| Compound | Space group | Case | Functional | Remark | Result | measured |
|---|---|---|---|---|---|---|
| ordered AlAs0.8Sb0.2 | #160 | on the lattice of Ga5As4Sb | PET-OMAD-S (machine-learned potential) | without LO-TO splitting | top optical phonon 375 cm⁻¹ | - |
| Ba2SrAlO | P4/mmm | - | r²SCAN+rVV10 | - | colour CIELAB (L*) 69; colour CIELAB (a*) -2; colour CIELAB (b*) 3; colour CIELAB (C*) 4 | - |
| barium yttrium iron oxide BaYFe2O5 | #123 | - | r²SCAN+U | has imaginary modes | most imaginary phonon frequency -426 cm-1; highest phonon frequency 697 cm-1; highest longitudinal phonon frequency at gamma 647 cm-1 | - |
| barium iridium fluoride BaIrF6 | #148 | Vac_F^×, F-rich | r²SCAN | - | unrelaxed formation energy 4.40 eV; change of net moment -1 μB | - |
| cesium silver vanadium sulfide Cs2AgVS4 | #70 | - | r²SCAN+rVV10 shifted to the HSE06 gap | - | refractive index at 589 nm (along a) 2.50; refractive index at 589 nm (along b) 2.36; refractive index at 589 nm (along c) 2.32 | - |
| KGdMo2O8 | P-1 | 155Gd Mössbauer spectrum | r²SCAN | - | isomer shift against a source in SmPd3 (Gd) 0.58 mm/s; quadrupole coupling (Gd) -2.44 mm/s; field gradient Vzz (Gd) -5.53 ×10²¹ V/m²; field gradient's asymmetry (Gd) 0.62 | - |
| NaCo(SO4)F·2H2O | #11 | - | r²SCAN+U shifted to the HSE06 gap | - | refractive index at long wavelengths 1.55; electronic permittivity 2.41; refractive index at 589 nm 1.56; birefringence at long wavelengths 0.016; birefringence at 589 nm 0.017; Abbe number 74 | - |
| LiYBr4 | P2/m | - | HSE06 | - | calculated least direct gap 4.11 eV; calculated band gap with spin-orbit coupling 4.02 eV | - |
| copper indium hafnium sulfide CuInHfS3 | #11 | - | r²SCAN | - | quadrupole coupling size (In) 44.9 MHz; highest NQR line (In) 6.91 MHz; field gradient Vzz (Hf) -6.48 ×10²¹ V/m²; field gradient's asymmetry (Hf) 0.65; quadrupole coupling size (Hf) 528 MHz; highest NQR line (Hf) 108 MHz | - |
| palladium sulfide PdS2 | #12 | - | r²SCAN+rVV10 shifted to the HSE06 gap | - | refractive index at long wavelengths 3.74; electronic permittivity 14.0; refractive index at 589 nm 4.14; birefringence at long wavelengths 1.014; birefringence at 589 nm 1.632; onset of direct absorption at 1 per μm 1.11 eV | - |
| LaCuAl2Ga intermetallic | #107 | -1.5% biaxial strain in the (001) plane | r²SCAN | - | lattice constant a 4.177 Å; lattice constant c 10.89 Å; density 5.700 g/cm³; mean distance to the nearest neighbour 2.598 Å; shortest distance from Al to its first shell of neighbours 2.465 Å; longest distance from Al to its first shell of neighbours 2.953 Å | - |
| black P | #64 | at 300 K | r²SCAN+rVV10 | - | median speed (heat carriers along the best direction) 3.5 km/s; median lifetime (heat carriers along the best direction) 23 ps | - |
| VRhPt4 intermetallic | #36 | - | r²SCAN | - | site moments (V) 0.62 μB; site moments (Rh) -0.31 μB | - |
| C16H20O2P2 | #14 | - | r²SCAN+rVV10 | - | electrons per atom (filled shells, O 2p) 4.0; band centre from the valence band top (filled shells, O 2p) -6.06 eV | - |
| ScPdZn intermetallic | #63 | - | r²SCAN | - | lattice constant a 4.280 Å; lattice constant b 9.109 Å; lattice constant c 5.247 Å; density 7.039 g/cm³; mean distance to the nearest neighbour 2.682 Å | a = 4.295, b = 9.077, c = 5.279 Å (single crystal, single-crystal X-ray diffraction, on the paper's own axes) |
| Zn4SSe2Te | #21 | - | PET-OMat-S (machine-learned potential) | - | bulk modulus 54 GPa | - |
| foordite (SnNb2O6) | - | (001) slab, 11.1 Å film | r²SCAN+D3(BJ) | - | surface ionization energy 6.9 eV | - |
| Zr4TiAl3 intermetallic | #69 | - | optPBE-vdW | doubtful | volume 20 Å³ per atom | - |
| lead titanium oxide PbTiO3 | #167 | - | M08-SO | - | median energy of the optical transitions 10.31 eV | - |
| silver rhenium fluoride Ag6ReF12 | #148 | - | r²SCAN | - | nearest neighbours (Re–F) 1.92 Å; nearest neighbours (Ag–F) 2.19 Å | - |
| cubic TiS2 | Fd-3m | P substituting for Ti, 1 in 16 | PET-OMAD-S+D3(BJ) (machine-learned potential) | - | substitution energy 3.7 eV | - |
| La2SeSF2 | #99 | - | r²SCAN | - | highest phonon frequency 389 cm-1; highest longitudinal phonon frequency at gamma 387 cm-1; mean phonon frequency 179 cm-1; Debye temperature of the mean phonon frequency 343 K; widest phonon gap 0 cm-1; zero point energy 33.3 meV/atom | - |
| TaFeRu2 intermetallic | #123 | - | LDA | - | calculated band gap 0.0 eV | - |
| Gd5As2O10Br | #12 | - | r²SCAN | - | hole mass (at 17° from a) 4.5 m_e; hole mass (at 17° from the normal to the ab plane) 8.1 m_e; hole mass (along b) 13 m_e | - |